First-principles data

P63/mmc Ti(0001) on Pn-3m Cu2O(111) by r2SCAN+rVV10 with HSE06 band edges (remark: this method failed a lab check: a barrier's change between two metals on one substrate) => electron barrier 0.663 eV, hole barrier 1.29 eV
monoclinic In3AsTeSe2 [Cm] by r2SCAN+rVV10 and r2SCAN => elastic constant (C46) 5.6 GPa
Sr3CrN4 [Pbca] by r2SCAN meta-GGA => shear modulus 36 GPa, Young's modulus 93 GPa
monoclinic Sb2Se3 [P21/m] by DFT (PBEsol) => volume 28 Å³ per atom; vs expt.: Sb2Se3 (Pnma): volume 26.92 Å³/atom (diffraction)
cubic Mg3Ta2Al18 [Fd-3m] by r2SCAN meta-GGA => mean linear thermal expansion (1000 K) 14.7 ppm/K
Pnnm iron diarsenide (101) deposited on Fd-3m cobalt chromite (100) by r2SCAN+rVV10 => shortest distance across 1.85 Å, interface dipole -0.78 eV
211 MAX phase Nb2AlC, +1.2% uniaxial strain parallel to [11-20] by DFT (PBEsol) => volume 14 Å³ per atom
orthorhombic CoPt3Ni3 [Imm2] by r2SCAN meta-GGA => formation energy -0.1 eV per atom
trigonal SbTe5 [P-3m1] by r2SCAN+rVV10 => formation energy 0.0 eV per atom
rhombohedral La6MoO12 [R-3], calculated at 300 K by r2SCAN meta-GGA => lattice thermal conductivity within one 100 nm grain (a) 2.1 W/(m K), lattice thermal conductivity within one 100 nm grain (b) 2.1 W/(m K), lattice thermal conductivity within one 100 nm grain (c) 2.5 W/(m K)
cubic ScCu4Zn [F-43m] by r2SCAN meta-GGA => shear modulus 57.3 GPa, Young's modulus 150 GPa, Poisson ratio 0.31, density 7.47 g/cm³, hydrostatic bulk modulus 131 GPa, universal anisotropy index 0.23
monoclinic ordered Sr0.7Ca0.3 [C2/m] by r2SCAN-L => density of states within about 0.4 eV of the Fermi level 1.249 states/eV per atom
hexagonal La3AgSiS7 [P63], calculated at 600 K by r2SCAN meta-GGA => median free path (heat carriers) 15 nm, median speed (heat carriers) 2.3 km/s, median lifetime (heat carriers) 7.3 ps
CaMg2Pt2 [P4/mbm] by r2SCAN meta-GGA => quadrupole coupling size (Mg) 3.46 MHz, highest NQR line (Mg) 0.925 MHz
Sr5YZn6 [Cmmm] by r2SCAN meta-GGA => unscreened plasma energy of free electrons 3.59 eV, least unscreened plasma energy over polarisations 2.98 eV, lowest plasmon 10.11 eV, plasmonic quality −ε1/ε2 at 633 nm 0.27, sunlight absorbed by an opaque piece 35 %, daylight through a 10 nm film 33 %
tetragonal Sr4GeTe5 [I4] by HSE06 hybrid DFT => computed least direct gap 2.75 eV, computed band gap with spin-orbit coupling 2.29 eV, computed least direct gap with spin-orbit coupling 2.65 eV